- Ca2RuAgN (space group P4/mmm): DFT (r2SCAN) ρλ along the worst axis 38.5 ×10⁻¹⁶ Ω m²
- HfVCr (space group Imma, #74): DFT (r2SCAN) average on-site plus induced spin moment μ_s per Cr 1.55 μ_B
- ordered Ba₀.₅Sr₀.₅Te (space group P4/mmm, #123): r2SCAN+rVV10 electron DOS effective mass 0.73 mₑ, effective density of states at the conduction band edge at 300 K 1.6e+19 cm⁻³, energy distance from the lowest conduction band to the next 0.00 eV, effective hole mass 0.64 mₑ, DOS effective mass m*_DOS (holes) 1.5 mₑ, effective density of states for holes at T = 300 K 4.5e+19 cm⁻³
- Ti₂PtAl₃ (space group Cmmm, #65): DFT (r2SCAN) electron-phonon coupling constant λ 0.303, electron mean free path (EMFP) at 300 K 6.119 nm
- NbP (space group I4₁md, #109), dilute Ni dopant: DFT (r2SCAN) (remark: it replaces Nb) ΔH_soln (at solute saturation) 2.40 eV, solute misfit volume -3.5 Å³ per solute atom
- rock-salt KCl (space group Fm-3m): DFT (r2SCAN) lattice parameter a 6.289 Å; vs measured: a = 6.283 Å (rock salt)
- Cd2OSe (space group I-42d): r2SCAN with spin–orbit coupling (remark: The undoped crystal's own electrons and holes change the coefficient by 10 μV/K or more up to 10¹⁸ per cm³ at 300 K, up to 10¹⁹ at 600 K and up to 10²⁰ at 900 K, and the second set's often at heavier doping and lower temperature too. Those values, of which some even have their sign reversed, hang on the gap, and on giving electrons and holes the same relaxation time. r2SCAN usually makes a gap too narrow. HSE06 gives these bands a gap of 0.81 eV) intrinsic Seebeck coefficient along the a axis at 300 K -417 μV/K, intrinsic Seebeck coefficient along the a axis at 600 K -213 μV/K, intrinsic Seebeck coefficient along the a axis at 900 K -160 μV/K, intrinsic Seebeck coefficient along the c axis at 300 K -297 μV/K, intrinsic Seebeck coefficient along the c axis at 600 K -169 μV/K, intrinsic Seebeck coefficient along the c axis at 900 K -128 μV/K
- ZrTa₃B₄ (space group Pmm2, #25): DFT (r2SCAN) plasma energy ħω_p 3.72 eV, rms Fermi velocity ⟨v_F²⟩^(1/2) 5.38 ×10⁵ m/s, product of electrical resistivity ρ and carrier mean free path λ 20.6 ×10⁻¹⁶ Ω m², smallest intraband plasma frequency 2.84 eV, largest principal plasma frequency 4.61 eV, ρ × λ (best axis) 14.3 ×10⁻¹⁶ Ω m²
- SrCoWO6 (space group C2): r2SCAN+U shifted to the HSE06 gap refractive index extrapolated to infinite wavelength 2.22, clamped-ion dielectric permittivity ε(∞) 4.93, RI at 589 nm 2.35, birefringence in the long-wavelength limit 0.249, optical anisotropy Δn (589 nm) 0.326, ν_d 11
- α-Zn₂V₂O₇, shear strain of +2.25% between the [010] and [100] directions: r2SCAN+D3(BJ) computed lowest direct band-gap energy E_dir 2.887 eV
- double perovskite Sr₂LaBiO₆: HSE06 (on a learned potential's structures, which DFT didn't relax again where its forces were small, with any size correction from that potential's own relaxations, and in HSE06's lattice) copper interstitial migration energy along the most favorable pathway (HSE06) 0.797 eV
- Ba₂Mg₃F₁₀ (space group C2/m, #12), calculated at 300 K: DFT (r2SCAN) lattice thermal conductivity along the a axis within a single 100 nm grain 1.5 W m⁻¹ K⁻¹, intragrain lattice thermal conductivity along b for a grain size of 100 nm 1.7 W m⁻¹ K⁻¹, intragrain lattice thermal conductivity along c for a grain size of 100 nm 1.2 W m⁻¹ K⁻¹
- Ca4PdAu2 (space group R-3m): DFT (r2SCAN) ρλ along the worst axis 20.8 ×10⁻¹⁶ Ω m²
- La₈RhAg₂ (space group C2/m, #12): DFT (r2SCAN) per-atom electron population of the occupied La(5d) states 2.3, normalized first moment of the occupied La 5d projected density of states about E_F -1.22 eV, per-atom electron population of the occupied La(4f) states 0.1, normalized first moment of the occupied La 4f projected density of states about E_F -1.07 eV, per-atom electron population of the occupied Rh(4d) states 8.3, normalized first moment of the occupied Rh 4d projected density of states about E_F -2.46 eV
- LaTiSbO₆ (space group P312, #149): DFT (r2SCAN) vibrational free energy F_vib at T = 50 K 67 meV atom⁻¹, vibrational free energy F_vib at T = 100 K 65 meV atom⁻¹, vibrational free energy F_vib at T = 200 K 56 meV atom⁻¹, vibrational free energy F_vib at T = 298 K 39 meV atom⁻¹, vibrational free energy F_vib at T = 600 K -48 meV atom⁻¹, vibrational free energy F_vib at T = 1000 K -218 meV atom⁻¹
- BeCdGe₂As₄ (space group I4̄, #82), electrons as charge carriers: HSE06 with spin–orbit coupling thermoelectric power at 300 K and a carrier density of 1e+18 cm⁻³ -363 μV/K, thermoelectric power at 300 K and a carrier density of 1e+19 cm⁻³ -180 μV/K, thermoelectric power at 300 K and a carrier density of 1e+20 cm⁻³ -62 μV/K
- a-Ge₂₃As₄₂Te₃₅: DFT (r2SCAN) (remark: a learned potential made the glass) total dielectric constant (electronic + ionic) 19.215
- NbCoRhCu (space group F4̄3m, #216): DFT (r2SCAN) mean-field ordering temperature 284 K, Weiss temperature -455 K
- Nowotny–Juza LiZnAs: DFT (r2SCAN) static k value 16; vs measured: static permittivity = 10 (zincblende)
- LaPbSbO6 (space group P312): DFT (PBEsol) (remark: doubtful) directional harmonic mean hole mass ⟨1/m_h*⟩⁻¹ 2.193 mₑ
- Rb₂GdYS₄ (space group P3̄m1, #164): r2SCAN+rVV10 atomic volume 27 Å³/atom
- Ti₃O₅(SO₃) (space group P1, #1): r2SCAN+U per-atom electron population of the occupied Ti(3d) states 1.9, VBM-referenced center of mass of the occupied Ti 3d partial DOS -3.52 eV, per-atom electron population of the occupied S(3p) states 2.1, VBM-referenced center of mass of the occupied S 3p partial DOS -5.12 eV, per-atom electron population of the occupied O(2p) states 4.8, VBM-referenced center of mass of the occupied O 2p partial DOS -2.96 eV
- Zn₃GaAsS₃ (space group Pmm2, #25): G₀W₀@r2SCAN (with r2SCAN's spin-orbit coupling added) computed lowest direct energy gap at the G0W0 level including spin–orbit interaction 2.56 eV, computed minimum direct gap minus fundamental gap from G0W0 with spin-orbit coupling 0.02 eV
- CoNiGa3 (space group P2/m): DFT (r2SCAN) V_zz(Co) -1.42 ×10²¹ V/m², asymmetry parameter η of the Co EFG tensor 0.86, abs(C_Q) for Co 14.4 MHz, highest-frequency Co NQR line 2.85 MHz, V_zz(Ni) -2.14 ×10²¹ V/m², asymmetry parameter η of the Ni EFG tensor 0.37
- CaRuGe3 (space group I4mm), 99Ru Mössbauer spectrum: DFT (r2SCAN) Ru Mössbauer isomer shift with respect to ruthenium metal -0.28 mm/s, Ru Mössbauer quadrupole coupling constant e²qQ 0.19 mm/s, V_zz(Ru) 2.49 ×10²¹ V/m², asymmetry parameter η of the Ru EFG tensor 0.00
- P63mc AlN(10-10) on P42/mnm IrO2(110): r2SCAN+rVV10 (remark: this method missed its lab check) film material's bulk static relative permittivity normal to the interface 7.74, bulk ε_∞ of the film material along the surface normal 4.19
- ZnIn₂SeS₃ (space group P2/m, #10), electrons as charge carriers: HSE06 with spin–orbit coupling (PF/τ)_max (300 K, abs(S) ≥ 100 μV/K) 1.7 ×10¹⁰ W/(m K² s), (PF/τ)_max (600 K, abs(S) ≥ 100 μV/K) 14 ×10¹⁰ W/(m K² s)
- Cs₂CdSn₃Se₈ (space group P2₁2₁2₁, #19), barium substitutional on cesium, Wyckoff site 4a, x = 0.24, y = 0.18, z = 0.16: r2SCAN+rVV10 with HSE06 band edges (remark: further charges may be stable) number of unpaired electrons in the +1 charge state 0.00, number of unpaired electrons in the 0 charge state 1
- TlAsP₂S₆ (space group P2₁, #4): DFT (PBEsol) directional harmonic mean hole mass ⟨1/m_h*⟩⁻¹ 1.552 mₑ
- HoB2 (space group P6/mmm): LAK atomic volume 12 Å³/atom; vs measured: volume = 11.85 Å³/atom (diffraction)
- Mg₃N₂(101̄0) surface (space group P6₃/mmc, #194), film 12.0 angstroms in thickness: hybrid DFT (HSE06) surface IP 3.9 eV
- BaCu₂Ge₂O₇(011) surface (space group Pnma, #62), outermost layer a half-occupied layer of O, subsurface a half-occupied layer of O and Ge: DFT (r2SCAN) outward displacement of the outermost O atoms relative to the slab centre -0.42 Å